Computed values

Calculations on Ni₅Ti₃₂Zr₆₃ glass with DFT-r2SCAN (remark: a learned potential made the glass) yield a mass density of 6.064 g/cm³, a mean coordination number (MCN) of 12.096, an avg. bond length of 3.074 Å and a ΔEf of 0.090 eV/atom. With r2SCAN+rVV10, we obtain for ZnMgGe₂As₄ (I4̄) an elastic shear modulus of 35 GPa and a Young modulus of 89 GPa. With DFT-r2SCAN, we obtain for La₂Ca₃SrSb₂O₁₂ (P1) an electron effective mass at 4° from the normal to the ac plane of 0.62 m0, a me* at 2° from a of 0.67 m0 and an effective mass of electrons at an angle of 4° to the crystallographic c axis of 0.69 m0. With r2SCAN+rVV10 with HSE06 band edges, we obtain for S on Cd's site in MgCd3S4 (P-43m) an ε(2+/+) − Ev of 0.24 eV, an Ec − ε(2+/+) of 2.45 eV, an ε(+/0) − Ev of 0.93 eV, an Ec − ε(+/0) of 1.77 eV, an ε(0/−) − Ev of 1.81 eV and an Ec − ε(0/−) of 0.88 eV. As measured, NiLiPO4 (Pnma) has a = 10.032, b = 5.852, c = 4.678 Å (olivine, powder XRD, on the paper's own axes). With r2SCAN+rVV10, we obtain for NiLiPO₄ (Pnma) an a-axis lattice constant of 9.955 Å, a b of 5.816 Å and a unit-cell parameter c of 4.655 Å. Calculations on Y3NiIn5 (P-62m) with DFT-r2SCAN (remark: metallic, and in good metals electrons carry most of the heat) yield a Pugh's ratio B/G of 1.56, a longitudinal sound velocity of 4.41 km/s, a transverse wave speed cT of 2.59 km/s, a Debye-averaged speed of sound of 2.88 km/s, a θD of 299 K and a minimum lattice thermal conductivity κ_min of 0.65 W/mK. Calculations on BaY2CuO5 (Pnma) with DFT-r2SCAN yield an rms displacement u_rms of Ba along [100] at T = 298 K of 0.080 Å, a Ba rms displacement from equilibrium along b, ⟨u_b²⟩^(1/2), at 298 K of 0.081 Å, a r.m.s. amplitude of thermal vibration of Ba along the c-axis at T = 298 K of 0.094 Å, an rms displacement u_rms of Y along [100] at T = 298 K of 0.061 Å, an Y rms displacement from equilibrium along b, ⟨u_b²⟩^(1/2), at 298 K of 0.062 Å and a r.m.s. amplitude of thermal vibration of Y along the c-axis at T = 298 K of 0.063 Å. Calculations on ordered GaAs₀.₅Sb₀.₅ (P3m1) with DFT-PBEsol (remark: without LO-TO splitting) yield a highest optical phonon frequency at Γ of 250 cm-1. With MS1, we obtain for InAlPd₂Ta₂ (P4̄m2) an average volume per atom of 19 A^3/atom. Calculations on Sn₃Hf₅Ba (Pbcm) with DFT-r2SCAN (remark: the magnetic order is undecided) yield a magnetization M of 0.0 μB/atom. With DFT-r2SCAN, we obtain for Ni15In4Si (P4/mmm) a Vzz at the Si nucleus of -0.22 ×10²¹ V/m² and a η of the EFG at Si of 0.00. With DFT-r2SCAN, we obtain for Au₂LaSi₂ (I4/mmm) a max. phonon frequency of 406 cm-1, an average phonon frequency ⟨ω⟩ of 156 cm-1, a ΘD from the first moment of the phonon DOS of 299 K, a maximum phonon gap of 75 cm-1, a zero-point energy of 29.0 meV atom⁻¹ and a specific isochoric heat capacity cv at T = 298 K of 0.199 J g⁻¹ K⁻¹.